DFT results

r²SCAN run on tetragonal Ta4NbRu [No. 123] finished: N(E_F) with SOC = 0.71 per eV per atom, cohesive energy including spin-orbit coupling = 7.30 eV atom⁻¹
r²SCAN run on perovskite SrSnO3 [No. 62], (010) slab, top layer O, then Sn, from the bulk band edges finished: surface ionisation energy = 6.26 eV; vs lab value: SrSnO3 (Pnma): surface ionisation energy = 7.923 eV (film, 11 nm, in situ UPS)
r²SCAN run on L12 TiAl3, isolated Fe impurity (remark: it replaces Al; with a chemical potential of -0.22 eV for the replaced atom) finished: solution energy referenced to the solute's elemental chemical potential = -0.65 eV
HSE06 run on CsMoF6 [Immm] finished: theoretical direct band gap = 2.25 eV
r²SCAN run on triclinic ZnAuAg3 [No. 1] (remark: doubtful: the k-mesh, or the interpolation on it, may be too coarse) finished: lattice parameter along the a axis = 6.342 Å, unit-cell edge length c = 7.525 Å
AK13 run on orthorhombic InB3N2P2 [No. 25], +3% (010) biaxial strain finished: theoretical band-gap energy = 0.00 eV
r²SCAN run on monoclinic ScZrFe2Ge2C [No. 8] finished: relative change in magnetic moment per unit volumetric strain, (dM/M)/(dV/V) = 1.08, inverse volume compressibility = 137 GPa
r2SCAN+rVV10 run on trigonal ThSnI6 [No. 163] finished: average on-site force constant of Th = 149 N/m, average on-site force constant of Sn = 48 N/m, average on-site force constant of I = 45 N/m
r²SCAN run on hexagonal Mn4GaGeC2 [No. 187] finished: minimum manganese–carbon bond distance d_min = 1.97 Å, minimum manganese–germanium bond distance d_min = 2.55 Å, minimum manganese–gallium bond distance d_min = 2.66 Å
HSE06+SOC run on YAuSn [P63mc] finished: intrinsic thermopower at 300 K with a scattering rate proportional to the density of states = 61 μV/K, intrinsic thermopower at 600 K with a scattering rate proportional to the density of states = 94 μV/K, intrinsic thermopower at 900 K with a scattering rate proportional to the density of states = 80 μV/K
r²SCAN run on orthorhombic Ho2SiO4S [No. 57], temp. 300 K finished: phonon frequency below which 50% of the heat is carried = 57 cm^-1, phonon frequency below which 90% of the heat is carried = 213 cm^-1
r²SCAN run on orthorhombic ZnScRhO4 [No. 74] finished: minimum zinc–oxygen bond distance d_min = 1.94 Å, minimum rhodium–oxygen bond distance d_min = 2.07 Å, minimum scandium–oxygen bond distance d_min = 2.09 Å